PtO (P42/mmc), interstitial Br / r²SCAN / V(host + one Br atom) − V(host) 27.6 Å3 / M_tot(host cell + one Br atom) − M_tot(host cell) 0.00 μB
Fe3Ir (Pmmn) / r²SCAN / volume dependence of the magnetic moment, ∂ln m/∂ln V 0.88 / bulk modulus B 185 GPa
Tl4Br3Cl (P2/c) / r2SCAN+rVV10 / average Bader volume of Tl 32.7 Å3 / average Bader volume of Br 38.8 Å3 / average Bader volume of Cl 33.0 Å3
Li2PdO2 (Immm) / AMSET without the carriers' screening of phonons (r2SCAN's bands fitted to HSE06's, with spin-orbit coupling) / AMSET-calculated hole mobility μ_h at 600 K 4 cm²/Vs / (S²σ)_max for hole doping (AMSET, T = 600 K) 9.7 μW/(cm K²) / p-type Seebeck coefficient S (10¹⁹ cm⁻³, 600 K, AMSET) 545 μV K⁻¹ / ZT_max (p-type, T = 600 K, κ_ph assumed) 0.46 / hole drift mobility along the second-best axis at T = 600 K from AMSET 3 cm²/Vs / inverse hole lifetime due to polar phonons in the impurity-free crystal at 600 K 245.3 per ps
Ta6NbW2 (C2/m) / r²SCAN / nearest-neighbour bond length d(Ta–W) 2.77 angstrom / nearest-neighbour bond length d(Nb–W) 2.83 angstrom
ZnScCrS4 (Imma) / r²SCAN / magnetic moment per atom 0.00 Bohr magnetons per atom
Cr2Ni3Rh3 (Pmmm) / r²SCAN / L* 87 / colour parameter a* -1 / CIELAB b* (+ yellow, − blue) -1 / CIELAB chroma C* 2
TiPd9In2 (P4/mmm) / r²SCAN / real relative permittivity (n² − k²) at 633 nm -11 / imaginary part of the dielectric function at 633 nm 41
Li3Mo4O5N3 (P1), no spin / r2SCANh / computed E_g 0.97 eV
Sr3PdAs4 (Immm) / r²SCAN / cell parameter a 4.785 angstrom / length of lattice vector b 5.825 angstrom / unit cell dimension c 15.65 angstrom / crystal density 5.092 g/cc / ⟨d_NN⟩ 2.753 angstrom / minimum first-shell distance around Pd 2.507 angstrom
AlPoAt (Pnma), Be_Al / the study of a defect (r2SCAN+rVV10, against HSE06's band edges, with one trapped carrier's self-interaction removed) / mid-gap defect formation energy in the most favourable chemical-potential limit 0.21 eV / acceptor-related emission peak energy 1.32 eV
Pb2Zn2Se3Te (R3m) / M06-SX / computed E_g^dir 1.744 eV
CrPd5Au2 (I4/mmm) / r²SCAN / magnetic moment per atom 0.51 Bohr magnetons per atom
ZrTaS2Te2 (P3m1), -3.6% uniaxial deformation along [1-100] / r²SCAN / density of states within about 0.2 eV of the Fermi energy 0.533 states/eV per atom
orthorhombic BaAg2(121) on cubic PbSe(100) / r2SCAN+rVV10 / shortest film–substrate distance 2.85 angstrom
PdCu (R-3m) / AM05 / density of states within about 0.2 eV of the Fermi energy 0.479 states/eV per atom / average Fermi velocity 6.153 10⁵ m/s
Cu2P7 (C2/m), O_P, 8j position, fractional coordinates 0.12, 0.34, 0.17, at the defect's most favourable allowed chemical potentials / r2SCAN with HSE06 band edges (remark: further charges may be stable) / formation energy for E_F in the middle of the band gap 1.91 eV
KCu4AsS4 (P2_1) / B3LYP (remark: it relaxed far from the starting structure) / E_form -0.53 eV atom⁻¹
amorphous As9Se91 / r2SCAN+rVV10 (remark: a learned potential made the glass) / constant-volume specific heat (harmonic approximation, 100 K) 0.230 J/(g K) / constant-volume specific heat (harmonic approximation, 150 K) 0.268 J/(g K) / constant-volume specific heat (harmonic approximation, 200 K) 0.287 J/(g K) / constant-volume specific heat (harmonic approximation, 250 K) 0.297 J/(g K) / constant-volume specific heat (harmonic approximation, 300 K) 0.303 J/(g K) / constant-volume specific heat (harmonic approximation, 400 K) 0.309 J/(g K)
Mg2ScWO6 (C2/m) / r²SCAN / Mg–neighbour distance averaged over the 5 closest atoms 2.117 angstrom
ferberite (FeWO4) (P2/c) / HSEsol / largest atomic spin magnetic moment 3.668 μB [expt.: ordered moment = 4.75 μB (for Fe, at 30 K, by neutron diffraction, on a powder)]
Ba2CN2BrI (Cm), under 3 GPa pressure / SOGGA / min. optical phonon freq. at Γ (imag. as negative) 60.26 cm⁻¹ / average ε_∞ 3.999 / mean long-wavelength refractive index 2.000
Sc2IrPt (P4/mmm), (100) face, terminated by half a plane of Sc, with IrPt beneath / r²SCAN / mean of the two principal surface stresses (tension positive) 3.2 N/m
Cr3Se4 (P-3m1) / r2SCAN+rVV10 / E_form -0.76 eV atom⁻¹
YTiSi2O7 (C2) / r2SCAN+U and HSE06 / ε_inf 3.21 / phonon contribution to the static permittivity 6.52 / refractive index 1.79 / birefringence Δn 0.053 / sub-bandgap reflectance 0.080 / high-frequency polarizability α_∞ 13.2 Å³ per formula unit
LaCo6Ge4 (P-6m2) / r²SCAN / C11 238 GPa / C12 90.3 GPa / C13 71.8 GPa / C33 163 GPa / C44 90.9 GPa
Cs3Ta(O2)4 (I-42m), temperature: 300 K / r²SCAN / lattice thermal conductivity 0.72 W/m·K / isotopically pure lattice thermal conductivity 0.72 W/m·K / κ_lat (grain size 100 nm) 0.66 W/m·K / lattice thermal diffusivity 0.41 mm²/s / constant-volume heat capacity 1.75 MJ/(m³ K) / heat-capacity-weighted anharmonic linewidth-to-frequency ratio in percent 6.8
type-II clathrate Ge (Fd-3m) / r²SCAN / distance to the convex hull 45 meV/atom / cohesive energy E_c 3.83 eV atom⁻¹ / crystal density 4.63 g/cc [expt.: Ge (cubic, Fd-3m): density = 5.323 g/cm³ (298 K); Ge (diamond, Fd-3m): cohesive energy = 3.85 eV per atom (0 K)]
CdZn3Se4 (P-4m2), Cd_Zn, Wyckoff position 2f (0.5, 0.5, 0.26), growth conditions most favorable for the defect / r2SCAN+rVV10 with HSE06 band edges / formation energy for E_F in the middle of the band gap 0.08 eV
TlSn2Cl5 (I4/mcm) / HSE06 / computed lowest direct bandgap 3.83 eV / computed band-gap energy (incl. SOC) 3.70 eV / computed smallest direct gap including spin–orbit coupling (SOC) 3.77 eV
Mo3AuN (Pm-3m), 197Au Mössbauer spectrum / r²SCAN / Mössbauer quadrupole splitting of gold 0.00 mm/s
Pu2O2S (P-3m1), v_S^{0}, pure-element reservoirs, 30-atom supercell / r²SCAN (remark: doubtful: it includes the strain energy of another functional's geometry) / formation energy E_f 4.20 eV